First-principles data

compound	space group	system	theory	volume per atom [Å³/atom]	expt.
orthorhombic Y3PdCu2	Cmmm	-	r2SCAN	21	-
orthorhombic Fe3PtPd4	Pmmm	-	EAM (force field)	14	-
cubic TiNiAgAl	F-43m	-	SevenNet-0 (machine-learned potential)	15	-
FePt2Ni	P4/mmm	+0.5% biaxial strain in the (001) plane	PET-OMat-S (machine-learned potential)	14	-
monoclinic ScGa3O6	Cm	-	r2SCAN	11	-
hexagonal ScPt2Zn3	P6/mmm	-	WC	16	-
trigonal platinum trifluoride	P321	-	PET-OMAD-S (machine-learned potential)	15	-
orthorhombic MgHf2O5	Cmcm	-	r2SCAN	13	-
monoclinic Fe8PdGa7Te8O48	C2	-	r2SCAN	11	-
tetragonal BaPdSiGe2	I4mm	+1% biaxial strain in the (100) plane	PBEsol	21	-
trigonal ordered Li0.5Na0.5AgSe	P-3m1	-	r2SCAN	21	-
Zr3IrCoNiAl3	P-6	-	TPSS	16	-
triclinic Lu2CuPo2O6(SO4)2	P-1	-	r2SCAN+U	14	-
monoclinic V2W5	C2/m	-	MACE-MPA-0 (machine-learned potential)	15	-
MoPd	Pmma	-	r2SCAN	15	-
tetragonal YNiGaS4	P4_122	-	r2SCAN+rVV10	20	-
hexagonal Pd3Al2	P6_3/mmc	-	r2SCAN	16	-
tetragonal Ba2ZnGa4Si3	P-4m2	-	r2SCAN	22	-
tetragonal TiGa	P4/mmm	-	PET-OMAD-S (machine-learned potential)	16	-
monoclinic C20H8S2	P2_1/c	-	SevenNet-0+D3(BJ) (machine-learned potential)	10	volume 10.75 Å³/atom (173 K, diffraction)
orthorhombic Cs2HgBr	Cmcm	-	PBEsol	49	-
CaAl2Se4	Cccm	-	r2SCAN+rVV10	25	-
trigonal CaTaNbO6	P-31c	-	r2SCAN	13	-
orthorhombic mercury(II) arsenate	Cmce	-	HSE06	15	Hg3(AsO4)2 (P21/c): volume 14.58 Å³/atom (298 K, diffraction)